Simulation summary

PBEsol predicts that hexagonal LiO (P63/mmc) (-1.5% biaxial strain in the (11-20) plane) has a minimum optical phonon frequency ω_min at the Γ point (imaginary modes negative) of 139.6 cm⁻¹.
an independent-particle absorption spectrum (r2SCAN+D4, shifted to HSE06's gap) gives Cd3Ti4S8Cl6 (P-3) a photon energy at α = 1 × 10⁴ cm⁻¹ of 0.79 eV, an ion-clamped dielectric constant within the independent-particle approximation (IPA) of 8.67, a static birefringence Δn (IPA) of 0.786, a static refractive index in the independent-particle approximation of 2.94 and a theoretical blueshift of the optical absorption onset from the electronic band gap of 0.11 eV.
MACE-MPA-0 (machine-learned potential) predicts that MoSi2-type Ti2Pd (I4/mmm) (+0.75% isotropic strain within the (001) plane) (remark: without LO-TO splitting) has a maximum zone-center phonon frequency (no LO-TO splitting) of 319 cm⁻¹.
PBEsol predicts that GaInSb2 (C222) (remark: without LO-TO splitting) has a maximum zone-center phonon frequency (no LO-TO splitting) of 153 cm⁻¹.
G₀W₀@r2SCAN predicts that KNH2 (P21/m) (gap: G0W0, wavelength: 589, thickness: 500) has a theoretical G0W0 band gap used for the scissor correction of the spectrum of 5.04 eV.
r2SCAN+rVV10 predicts that the rubidium barium indium iodide RbBaInI4 (I212121) has an average volume per atom of 41.6 Å^3/atom.
HSE06 predicts that Rb(ClO4)He (F-43m) has a theoretical band gap E_g of 8.12 eV.
PBE gives La2Al2Br (R-3m) a total magnetic moment per atom of 0.00 μB/atom.
GFN1-xTB (tight binding) gives anatase (TiO2) (+2% isotropic strain within the (001) plane) a strain energy per atom of 5.222 meV/atom and a mean in-plane stress (negative in compression) of 4.080 GPa.
r2SCAN predicts that the barium tin carbide Ba6Sn2C (Fm-3m) has a density of 5.13 g/cm³ and a cohesive energy (E_coh) of 3.31 eV atom⁻¹.
PBEsol gives the yttrium nickel silicide YNiSi2 (Cmcm) (wavelength: 633, thickness: 10) a chroma in the L*a*b* color space of 0.00, a flat-surface solar absorptance of 43 %, a luminous transmittance T_lum at a film thickness of 10 nm of 22 % and a photon-energy span of the hyperbolic band of 0.00 eV.
r2SCAN gives the thallium uranium selenide TlU2Se6 (Immm) (remark: the magnetic order is undecided) a maximum local magnetic moment of 2.02 μ_B, a saturation magnetization of 0.00 T, an abs((N_↑ − N_↓)/(N_↑ + N_↓)) at E_F of 0.0 % and an energy of the lowest non-ferromagnetic order relative to the ferromagnetic state of 0.0 meV per magnetic atom.
r2SCAN gives the point defect H_{i} in orthorhombic perovskite GdGaO3 a H-induced change in net cell magnetic moment (one atom added) of 0.98 μ_B.
r2SCAN predicts that the magnesium nickel hydride Mg3Ni2H12 (P-4m2) has a density of 2.66 g/cm³, an E_hull (compound itself excluded from the hull) of 77 meV/atom, a cohesive energy (E_coh) of 2.61 eV atom⁻¹ and a N(E_F) of 0.20 per eV per atom.
r2SCAN predicts that the cesium strontium hydride CsSrH3 (Pm-3m) has an average volume per atom of 23.0 Å^3/atom.
PET-OMAD-S (machine-learned potential) gives the scandium aluminum nitride Sc2AlN3 (I4/mmm) (+4.5% uniaxial deformation along [001], cell otherwise fixed) a strain energy per atom of 20.89 meV/atom and a longitudinal stress in uniaxial tension (+) or compression (−) of 13.17 GPa.
LDA predicts that face-centered cubic Ir (+3% isotropic strain within the (001) plane) has a density of states within about 0.2 eV of the Fermi energy of 0.966 states/eV per atom, an average Fermi velocity of 7.509 10⁵ m/s, a ħω_p (directional average) of 10.45 eV, an intraband plasma energy for polarisation parallel to the basal plane of 10.57 eV, a bare c-axis plasma frequency ω_p,c of 10.19 eV and a product of resistivity and electron mean free path, averaged over directions of 3.716 10⁻¹⁶ Ω m². Experiment gives Ir (Fm-3m) a product of resistivity and mean free path of 3.8 10⁻¹⁶ Ω m² (film, 295 K, by Fuchs' model, Fuchs-Sondheimer fit of resistivity against thickness).
r2SCAN+rVV10 gives BaCu2S2 (I4/mmm) an average volume per atom of 18.8 Å^3/atom. In the lab, BaCu2S2 (Pnma) shows a volume of 19.51 Å³/atom (diffraction).
r2SCAN predicts that the rhenium manganese boride Re5MnB2 (Amm2) (ISPIN = 1) has an average volume per atom of 11.8 Å^3/atom.
r2SCAN gives Ba2Sr2Sb2O (I4/mmm) a density of 5.07 g/cm³ and a cohesive energy (E_coh) of 4.09 eV atom⁻¹.
r2SCAN gives the Ca-Y-Cd compound CaYCd2 (Fm-3m) a total magnetic moment per atom of 0.00 μB/atom.
r2SCAN+rVV10 predicts that KSbBr4 (Pnna) has an average volume per atom of 34.3 Å^3/atom.
r2SCAN predicts that Y2Re2Si2B (I4/mmm) has a density of 8.22 g/cm³, an E_hull (compound itself excluded from the hull) of 115 meV/atom and a cohesive energy (E_coh) of 6.11 eV atom⁻¹.
r2SCAN+rVV10 gives the potassium cadmium arsenide K5CdAs2 (P-3m1) an average volume per atom of 42.2 Å^3/atom.